When Na$_{2}$AgF$_{3}$ in P$\bar{3}$m1 is calculated with PBEsol, the mean electron effective mass is 0.69 electron masses.
When CaPdAg in Imma (in the CaPdCu lattice) is calculated with HSE06, the density of states within about 0.2 eV of the Fermi level is 0.254 states/eV per atom.
When ThSe$_{2}$Br$_{2}$ in C2/m is calculated with r2SCAN+rVV10, the bulk over shear modulus is 1.96, the longitudinal sound speed is 2.33 km/s, the transverse sound speed is 1.29 km/s, the mean sound speed is 1.43 km/s, the Debye temperature is 134 K and the minimum lattice thermal conductivity is 0.27 W/(m K).
When C$_{18}$H$_{16}$B$_{2}$F$_{8}$N$_{4}$ in P$\bar{1}$ is calculated with r2SCAN+SOC, the valence spin splitting is 0.00 meV, the valence spin splitting coefficient α is 0.00 eV Å, the conduction spin splitting is 0.00 meV and the conduction spin splitting coefficient α is 0.00 eV Å.
When Co2FeAl in Fm-3m is calculated with EAM (force field), the lowest optical phonon at the zone centre (negative if imaginary) is 194.8 cm⁻¹.
We ran PBEsol on K$_{2}$CdSiS$_{4}$ in I$\bar{4}$2m and found that its volume is 23 Å³ per atom.
When TaTi$_{2}$S$_{5}$Se in P3m1 is calculated with LDA, the volume is 18 Å³ per atom.
When Ca$_{2}$MgBiN in P4/mmm is calculated with r²SCAN, the calculated band gap with spin-orbit coupling is 0.00 eV.
When Ag3Bi3ZrSe8 in R-3m is calculated with r2SCAN+rVV10, the shear modulus is 21.5 GPa, the Young's modulus is 57.2 GPa, the Poisson ratio is 0.33, the density is 7.26 g/cm³, the hydrostatic bulk modulus is 55.5 GPa and the universal anisotropy index is 0.84.
We ran r²SCAN on Ca$_{2}$PoF$_{2}$ in I4/mmm and found that its energy above hull is 41 meV/atom, its cohesive energy is 4.78 eV/atom, its density is 5.35 g/cm³ and its formation energy with spin-orbit coupling is -3.115 eV/atom.
When InSn2Te4 in I-42d is calculated with PET-OMat-S (machine-learned potential), the elastic constant C44 is 8.85 GPa, the Poisson's ratio (Hill average) is 0.296, the longitudinal speed of sound in a polycrystal is 2.602 km/s, the transverse speed of sound in a polycrystal is 1.401 km/s and the elastic Debye temperature is 141.2 K.
When BaSc$_{2}$O$_{4}$ in Pnma is calculated with r²SCAN, the mean Bader charge (Ba) is 1.51 e, the mean Bader charge (Sc) is 2.08 e and the mean Bader charge (O) is -1.42 e.
When NiCuPb$_{2}$ in P$\bar{3}$m1 is calculated with PET-OMat-S (machine-learned potential), the bulk modulus is 75 GPa.
When the (10-12) surface of LuAuSi in P-6m2 (ending in Au over Au and 2 Lu and, on the other side, ending in Si over Si and 2 Lu) is calculated with r²SCAN, the mean surface energy is 1.28 J/m² and the mean tensile surface stress averaged over directions is 0.9 N/m.
We ran r²SCAN on Ti$_{2}$NiPtGa$_{2}$ in P$\bar{6}$m2 and found that its plasma frequency is 3.27 eV, its rms Fermi velocity is 3.61 ×10⁵ m/s, its resistivity times mean free path is 18.1 ×10⁻¹⁶ Ω m², its lowest plasma frequency is 3.13 eV, its highest plasma frequency is 3.54 eV and its resistivity times mean free path along best axis is 14.7 ×10⁻¹⁶ Ω m².
When Nb2SiTe4 in P21/c is calculated with r2SCAN+rVV10, the electron mass within layers is 0.33 m_e, the electron density of states mass is 0.81 m_e, the effective density of conduction states at 300 K is 1.8e+19 per cm³, the distance to the next conduction band is 0.08 eV, the hole mass is 0.90 m_e and the hole mass within layers is 0.75 m_e.
When Sc$_{3}$Si$_{5}$/ZnS (110) is calculated with r²SCAN, the interface energy is -0.00188 J/m².
When InZrS$_{2}$ in P3m1 is calculated with r2SCAN+rVV10, the plasma frequency is 4.22 eV, the rms Fermi velocity is 5.86 ×10⁵ m/s, the resistivity times mean free path is 17.1 ×10⁻¹⁶ Ω m², the lowest plasma frequency is 1.83 eV, the highest plasma frequency is 5.00 eV and the resistivity times mean free path along best axis is 12.3 ×10⁻¹⁶ Ω m².
We ran r²SCAN on Pd$_{2}$Ag$_{3}$Au$_{6}$ in C2/m and found that its shear modulus is 30.4 GPa, its Young's modulus is 85.1 GPa, its Poisson ratio is 0.40, its density is 15.3 g/cm³, its hydrostatic bulk modulus is 143 GPa and its universal anisotropy index is 1.1.
When TiTaRe$_{2}$ in P4/mmm is calculated with r²SCAN, the net magnetic moment is 0.0 μB per atom.
When TlV$_{3}$O$_{8}$ in P2$_{1}$/m (T = 300 K) is calculated with r²SCAN, the cubic forces at classical thermal displacements percent of harmonic is 15, the four phonon percent of heat carrying phonons scattering is 13 and the tunnelling percent of conductivity is 29.
Experiment gives unstrained TaS2 (Fmm2) a volume of 35.06 Å³/atom (diffraction). We ran LDA on TaS$_{2}$ (tantalum(IV) sulfide) in R$\bar{3}$m (uniaxially strained by -3% along [11$\bar{2}$0]) and found that its volume is 18 Å³ per atom.
When Ba$_{3}$MgPu$_{2}$O$_{9}$ in P$\bar{3}$m1 is calculated with r²SCAN, the nearest neighbours (Pu–O) is 2.08 Å, the nearest neighbours (Mg–O) is 2.12 Å and the nearest neighbours (Ba–O) is 2.93 Å.
When Y$_{4}$N$_{2}$Se$_{2}$S in C2/m (T = 600 K) is calculated with r²SCAN, the median free path (heat carriers) is 16 nm, the median speed (heat carriers) is 2.7 km/s and the median lifetime (heat carriers) is 5.4 ps.
We ran r²SCAN on the (101) face of MoCr$_{2}$MnAl$_{2}$ in P4mm (top layer CrMn, then 2 Al) and found that its work function is 3.6 eV.
When GaAlS3 in Cmc21 (-2.25% biaxial strain in the (010) plane) is calculated with HSE06+D3, the lattice constant a is 3.510 Å, the lattice constant b is 19.00 Å, the lattice constant c is 5.725 Å, the density is 3.355 g/cm³, the mean distance to the nearest neighbour is 2.252 Å and the shortest distance from Al to its first shell of neighbours is 2.329 Å.
When Ba$_{3}$MnTi$_{2}$O$_{9}$ in P6$_{3}$mc (T = 300 K) is calculated with r2SCAN+U, the median free path (heat carriers) is 57 nm, the median speed (heat carriers) is 3.2 km/s and the median lifetime (heat carriers) is 15 ps.
We ran r2SCAN+rVV10 on MgSn2Te4 in C2/m and found that its energy above hull is 49 meV/atom, its cohesive energy is 3.10 eV/atom, its density is 5.92 g/cm³ and its formation energy with spin-orbit coupling is -0.412 eV/atom.
When Mo$_{2}$IrNiCu$_{2}$Al$_{2}$ in P$\bar{4}$m2 is calculated with PBEsol, the elastic constant C33 is 234.6 GPa, the elastic constant C44 is 102.2 GPa, the Poisson's ratio (Hill average) is 0.392, the longitudinal speed of sound in a polycrystal is 5.334 km/s, the transverse speed of sound in a polycrystal is 2.244 km/s and the elastic Debye temperature is 318.9 K.
When FeNb$_{3}$S$_{6}$ in P6$_{3}$22 is calculated with r²SCAN, the net magnetic moment is 0.0 μB per atom.
When Ba4Au2S4BrCl in P2/m is calculated with HSE06 (remark: doubtful: the cells may differ in a second way, such as a distortion that only some of them made, so their differences needn't come from the stated change), the hole mass (harmonic mean over directions) is 1.064 m_e.
When Nb$_{10}$Si$_{6}$C in P$\bar{3}$1m is calculated with r²SCAN, the resistivity rise at 300 K is 0.39 % per K, the resistivity at 77 K is 5.4 μΩ cm, the resistivity of 8nm wire along best of three axes at 300 K is 66 μΩ cm, the current weighted mean free path at 300 K is 3.9 nm, the Drude lifetime at 300 K is 9.1 fs and the electronic thermal conductivity by Wiedemann Franz at 300 K is 16 W/(m K).